Calculated properties

| compound | symmetry | case | observed | method | remark | result |
|---|---|---|---|---|---|---|
| MoRuAu | I4mm, #107 | - | - | PBEsol | - | lowest zone-center optical phonon frequency (negative if imaginary) 113.5 1/cm |
| Ag2Cu2TiS4 | I-42m, #121 | - | - | r2SCAN | - | heat of formation -0.68 eV per atom |
| Mo3Mn8In | P-4m2, #115 | double counting: fixed, bands: pbesol, kelvin: 600 | - | PBEsol+DMFT at 600 K with a fixed double counting | - | spectral weight on magnetic ions normalised to the total at the poorer edge of the DMFT energy gap, assigned 0 if there is no gap or a broad band sets it 0.00 % |
| C14H17ClN2O3 | P-1, #2 | - | - | r2SCAN+rVV10 shifted to the HSE06 gap | - | real part of the refractive index at 589 nm with the electric field 12° off the a axis 1.55; index of refraction at 589 nm for light polarized almost perpendicular to the ac-plane 1.86; refractive index nc at 589 nm 2.35 |
| Ca3B2N4 | Pnnm | Pm on Ca's site, site 2a at 0 0 0 | - | r2SCAN with HSE06 band edges | further charges may be stable | unpaired electron count excluding 4f shells at charge +1 0.00; unpaired electron count excluding 4f shells at charge 0 1 |
| Mg6GaBi | Amm2, #38 | - | - | r2SCAN | - | resistivity–mean free path product along the worst axis 17.6 ×10⁻¹⁶ Ω m² |
| amorphous Hf51Al20Y15La14 oxide | - | - | - | r2SCAN+rVV10 | a learned potential made the glass | electronic dielectric constant εel 3.95; static relative permittivity 18.4 |
| La3Pd3In2Sn | Amm2, #38 | - | - | r2SCAN | - | mean atomic volume 24.1 Å³ per atom |
| Li2SnSe3 | Cc | holes | - | HSE06 + spin-orbit coupling | - | Seebeck coefficient α for a doping density of 1e+18/cm³ at 600 K 609 μV K⁻¹; Seebeck coefficient α for a doping density of 1e+19/cm³ at 600 K 412 μV K⁻¹; Seebeck coefficient α for a doping density of 1e+20/cm³ at 600 K 227 μV K⁻¹; Seebeck coefficient α for a doping density of 1e+21/cm³ at 600 K 92 μV K⁻¹ |
| rammelsbergite (nickel diarsenide) | Pnnm, #58 | - | - | r2SCAN | - | imaginary part of the interband dielectric function at 0.5 eV 16; imaginary part of the interband dielectric function at 0.75 eV 26; imaginary part of the interband dielectric function at 1 eV 25; imaginary part of the interband dielectric function at 1.25 eV 22; imaginary part of the interband dielectric function at 1.5 eV 25; imaginary part of the interband dielectric function at 2 eV 30 |
| Fr3CsAt4 | Im-3m, #229 | - | - | r2SCAN | - | mean clamped-ion dielectric constant 3.476; zero-frequency electronic refractive index (directional average) 1.864; refractive index difference ne − no 0.000 |
| Sr3Bi9Ta7SiO36 | P1 | - | - | r2SCAN | - | E_hull 32 meV per atom; atomisation energy per atom 5.83 eV per atom; mass density 8.81 g/cc; heat of formation with spin-orbit effects included -2.387 eV per atom |
| Ba2PtIn7 | P-4m2, #115 | - | - | r2SCAN | - | mean atoms-in-molecules (AIM) charge on Ba 1.27 e; mean atoms-in-molecules (AIM) charge on Pt -1.20 e; mean atoms-in-molecules (AIM) charge on In -0.19 e |
| NiHf3Se6 | P6_3cm, #185 | - | - | HSE06 | - | theoretical bandgap 0.69 eV |
| Ag2Mo3Te3O16 | C2, #5 | - | - | r2SCAN | - | mass density 5.54 g/cc |
| InAlS2 | I4/mcm | - | - | r2SCAN | - | bulk elastic modulus 41 GPa |
| calcium tungstate | I4_1/amd, #141 | - | CaWO4 (I41/a): volume 13.02 Å³/atom (298 K, diffraction) | r2SCAN | - | mean atomic volume 15.0 Å³ per atom |
| barium orthotitanate | P2_1/c, #14 | (001) slab, Ba termination above O, from the bulk band edges | - | HSE06 | - | surface electron affinity χ -0.69 eV |
| Zr5AuIn2 | P4/mmm, #123 | - | - | PBEsol | - | net spin moment 0.00 μB/atom |
| CuTi3Sn2(PO4)6 | P1 | - | - | HSE06 | - | theoretical minimum direct band gap 3.64 eV; theoretical band gap with SOC 3.63 eV |
| VBSe3 | R-3, #148 | T/K = 600 | - | r2SCAN+rVV10 | - | median mean free path Λ of thermal energy carriers 18 nm; median vg of heat-carrying phonons 2.6 km s⁻¹; thermal-conductivity-weighted median phonon lifetime 5.6 ps |
| CuIn2GeO6 | P1, #1 | - | - | r2SCAN shifted to the HSE06 gap | - | refractive index at 589 nm in a direction 65° from the b axis 2.02; n(589 nm) at 14° from c 2.10; real part of the refractive index at 589 nm with the electric field 27° off the a axis 2.13 |
| BaV2F8 | C2/m, #12 | - | - | r2SCAN+U shifted to the HSE06 gap | - | direct absorption onset at α = 1 μm⁻¹ 3.68 eV; theoretical energy difference ΔE (absorption onset minus band gap) 0.08 eV; direct absorption onset at α = 10 μm⁻¹ 6.44 eV; α at 589 nm (direct transitions only) 0.00 per μm; photovoltaic efficiency limit of a 0.5 μm film from direct optical transitions 0.6 % |
| AgScSeS | Cm, #8 | - | - | r2SCAN | - | E_hull 29 meV per atom; atomisation energy per atom 4.44 eV per atom; mass density 5.26 g/cc |
| GaAl4As4Sb | C2 | - | - | mBJ | - | harmonic mean of the directional hole effective masses 0.301 m_0 |
| KAg2RhCl8 | P-1, #2 | - | - | HSE06 | - | largest absolute integrated magnetization in any Ag atomic sphere 0.35 μ_B; largest absolute integrated magnetization in any Cl atomic sphere 0.28 μ_B |
| silver indium selenide | R-3m, #166 | - | - | PBEsol | - | lowest zone-center optical phonon frequency (negative if imaginary) 49.84 1/cm |
| In4SnS4 | Pa-3, #205 | - | - | r2SCAN | - | mean atomic volume 27.4 Å³ per atom |
| Rb4LiH5 | R-3m, #166 | - | - | HSE06 | - | lowest zone-center optical phonon frequency (negative if imaginary) -276.5 1/cm |
| IrAt3 | C2/m, #12 | - | - | r2SCAN+rVV10 | - | 5d-projected electron count per Ir site in the occupied bands 8.0; VBM-referenced center of mass of the occupied Ir 5d partial DOS -2.43 eV; 6p-projected electron count per At site in the occupied bands 5.0; VBM-referenced center of mass of the occupied At 6p partial DOS -2.82 eV |
| MgIr4Zn2Sn | P4/mmm, #123 | - | - | r2SCAN | - | principal EFG component Vzz at the Mg site -0.11 ×10²¹ V/m²; EFG asymmetry parameter η at the Mg site 0.00; Mg NQCC (absolute value) 0.539 MHz; highest Mg NQR frequency 0.162 MHz; principal EFG component Vzz at the Sn site 1.64 ×10²¹ V/m²; EFG asymmetry parameter η at the Sn site 0.00 |
| tetragonal lithium metaborate | - | - | LiBO2 (monoclinic, P21/c): formation enthalpy -1019.2 kJ/mol (298 K) | r2SCAN | - | heat of formation -2.56 eV per atom |